* Ag2ScF5 [Immm], at 1.5 GPa: HSE06+BSE exciton binding energy (lowest direct state) 1.363 eV
* intermetallic Zr<sub>3</sub>Ir<sub>2</sub>RhAl<sub>3</sub>(10-10) slab [P-62m], 18.3 Å thin film: r2SCAN work function Φ 4.0 eV
* Pd<sub>5</sub>ZnSe (palladium zinc selenide) [P4/mmm], p-type transport: r²SCAN + SOC (remark: The undoped crystal's own electrons and holes change the coefficient by 10 μV/K or more up to 10²¹ per cm³ at 300 K, up to 10²¹ at 600 K and up to 10²¹ at 900 K, and the second set's often at heavier doping and lower temperature too. Those values hang on the overlap, and on giving electrons and holes the same relaxation time. r2SCAN can close a real gap. HSE06 gives these bands no gap) S at carrier concentration 1e+18 cm⁻³ and T = 300 K 14 uV/K, S at carrier concentration 1e+19 cm⁻³ and T = 300 K 14 uV/K, S at carrier concentration 1e+20 cm⁻³ and T = 300 K 14 uV/K, S at carrier concentration 1e+21 cm⁻³ and T = 300 K 12 uV/K
* intermetallic Cu<sub>5</sub>Au<sub>6</sub>Ga [Immm]: r2SCAN partial DOS of Cu 3d states at E<sub>F</sub> per eV and Cu atom 0.11, partial DOS of Au 5d states at E<sub>F</sub> per eV and Au atom 0.094, partial DOS of Ga 4s states at E<sub>F</sub> per eV and Ga atom 0.13, partial DOS of Ga 4p states at E<sub>F</sub> per eV and Ga atom 0.47
* RbScO<sub>2</sub> (rubidium scandium oxide) [R-3m], (10-11) slab, half a plane of Rb termination above O, from the bulk band edges: HSE06 surface ionization potential (IP) 3.0 eV
* InGeTe<sub>3</sub> [P2<sub>1</sub>/m]: r²SCAN+rVV10 (remark: elastically unstable) elastic constant C<sub>44</sub> -2.6 GPa, elastic constant C<sub>55</sub> 19.5 GPa, elastic constant C<sub>66</sub> 23.0 GPa, elastic constant C<sub>15</sub> -9.5 GPa, elastic constant C<sub>25</sub> -4.3 GPa, elastic constant C<sub>35</sub> -7.2 GPa
* intermetallic ScCuAuIn [F-43m], Au-197 Mossbauer data: r2SCAN quadrupolar splitting for Au 0.00 mm/s
* Sn3F8 [P21/c]: r²SCAN+rVV10 dω_max/dP 4.5 cm-1/GPa, γ<sub>i</sub> of the highest-frequency mode 0.22, min. Grüneisen γ (modes ≥ 50 cm-1) -0.22, modulus of volume elasticity 29 GPa
* indium vanadate-III: r2SCAN ⟨V<sub>Bader</sub>⟩(In) 11.6 Å3, ⟨V<sub>Bader</sub>⟩(V) 7.7 Å3, ⟨V<sub>Bader</sub>⟩(O) 15.5 Å3
* LaY(AsO<sub>4</sub>)<sub>2</sub> [I-4]: r2SCAN B/G ratio 2.42, longitudinal elastic wave velocity (v<sub>l</sub>) 6.37 km/s, transverse speed of sound 3.29 km/s, average elastic wave velocity v<sub>m</sub> 3.68 km/s, Debye temperature (Θ<sub>D</sub>) 473 K, κ<sub>ph</sub>,min 1.3 W m-1 K-1
* Y<sub>2</sub>AuS (yttrium gold sulfide) [Cmcm]: r2SCAN reflectivity (450 nm) 32 %, reflectivity (550 nm) 51 %, reflectivity (633 nm) 58 %, reflectivity (650 nm) 57 %
* ThAsTe [P4/nmm]: r2SCAN compression modulus 78 GPa
* Sc<sub>5</sub>ON<sub>4</sub> [Immm]: r2SCAN elastic constant C<sub>11</sub> 429 GPa, elastic constant C<sub>12</sub> 104 GPa, elastic constant C<sub>13</sub> 93.3 GPa, elastic constant C<sub>22</sub> 425 GPa, elastic constant C<sub>23</sub> 105 GPa, elastic constant C<sub>33</sub> 419 GPa
* YAu2 [I4/mmm]: revPBE+D3 formation energy per atom -0.9 eV per atom; vs measured: formation enthalpy = -253.8 kJ/mol (high-temperature direct synthesis calorimetry)
* RbKScF5 [Pmmm]: TM (remark: doubtful) directional harmonic mean hole mass ⟨1/m<sub>h</sub>*⟩⁻¹ 4.018 m0
* Sc3Mo2Ge4 [Pnma]: r2SCAN ρλ along the worst axis 46.0 ×10⁻¹⁶ Ω m²
* YNi<sub>2</sub>P<sub>2</sub> (yttrium nickel phosphide) [P4/nmm]: r2SCAN reflectivity (450 nm) 49 %, reflectivity (550 nm) 48 %, reflectivity (633 nm) 48 %, reflectivity (650 nm) 47 %
* La4In3Ga [Pmm2]: r2SCAN intraband plasma frequency 1.92 eV, Fermi velocity v<sub>F</sub> (rms) 2.97 ×10⁵ m/s, ρλ 44.1 ×10⁻¹⁶ Ω m², minimum plasma frequency 1.65 eV, maximum Drude plasma frequency 2.19 eV, resistivity–mean free path product along the best axis 35.4 ×10⁻¹⁶ Ω m²
* ZnIn2Te4 [I-4], (110) surface: r²SCAN+rVV10 (remark: may be polar) γ<sub>surf</sub> 0.5 J/m2
* Au<sub>3</sub>TaTe<sub>4</sub> (gold tantalum telluride) [P-43m]: PBEsol directional harmonic mean hole mass ⟨1/m<sub>h</sub>*⟩⁻¹ 0.281 m0, polycrystalline shear modulus in the Voigt-Reuss-Hill approximation 16.91 GPa, E<sub>Hill</sub> 42.70 GPa, C11 54.82 GPa, C12 17.55 GPa
* intermetallic In<sub>2</sub>Tl<sub>2</sub>Al<sub>3</sub>Bi<sub>7</sub> [R3m]: r2SCAN volume per atom 36 Å³/atom
* Fe6CN [R-3]: r2SCAN iron site moment 2.37 μ_B, carbon site moment -0.19 μ_B, nitrogen site moment -0.03 μ_B
* Sr2YS3 [P-3m1]: r2SCAN product of resistivity and electron mean free path along the c direction 135.8 10⁻¹⁶ Ω m²
* NbFe2Pd [P4/mmm]: r²SCAN + SOC orbital magnetic moment of niobium with spins along c -0.020 μ_B, orbital magnetic moment of palladium with spins along c 0.006 μ_B, orbital contribution to the Nb magnetic moment with spins oriented along the a axis -0.020 μ_B, orbital contribution to the Pd magnetic moment with spins oriented along the a axis 0.003 μ_B
* CsBaSi2NH6F22 [P1]: r2SCAN formation energy per atom -2.3 eV per atom
* intermetallic Ba<sub>4</sub>Al<sub>5</sub>(10-10) slab [P6<sub>3</sub>/mmc], Al termination above half a plane of Ba and Ba<sub>2</sub>Al<sub>2</sub>: r2SCAN γ<sub>surf</sub> 0.5 J/m2
* TlMn<sub>2</sub>SbCl<sub>8</sub> [C2/m]: r²SCAN+U+rVV10 effective mass of electrons 0.97 m0
* BaPbP<sub>2</sub>O<sub>7</sub> [Pnma]: HSE06 calculated E<sub>g</sub>^dir 6.23 eV, calculated band gap in the presence of spin-orbit coupling 5.49 eV, calculated lowest direct bandgap including spin-orbit interaction 5.58 eV
* Na<sub>2</sub>Tl<sub>2</sub>PdO<sub>6</sub> (sodium thallium palladium oxide) [C2/m]: r2SCAN m<sub>e</sub>* (DOS) 0.50 m0, electron effective density of states (Nc) at room temperature 8.8e+18 cm⁻³, gap to the next-higher conduction band 0.74 eV, hole effective mass m<sub>h</sub>* 2.6 m0, hole DOS effective mass 5.2 m0, effective density of states for holes at room temperature 3e+20 cm⁻³
* Li<sub>2</sub>TcF<sub>7</sub> (lithium technetium fluoride) [C2/c]: r2SCAN volume per atom 12 Å³/atom
* Na<sub>x</sub>Ag<sub>1−x</sub>NbO<sub>3</sub> (x = 0.5)/PbHf<sub>x</sub>Ge<sub>1−x</sub>O<sub>3</sub> (x = 0.25) heterojunction, strained to CaSnO<sub>3</sub> (001): a dielectric-dependent hybrid + SOC hole barrier from Na<sub>0.5</sub>Ag<sub>0.5</sub>NbO<sub>3</sub> into PbHf<sub>0.25</sub>Ge<sub>0.75</sub>O<sub>3</sub> -0.165 eV, calculated band gap of Na<sub>0.5</sub>Ag<sub>0.5</sub>NbO<sub>3</sub> 2.587 eV, calculated band gap of PbHf<sub>0.25</sub>Ge<sub>0.75</sub>O<sub>3</sub> 2.988 eV
* AcCN2F [P21/m], Sb substituting for C, 1 in 6: PBEsol energy of substitution 4.7 eV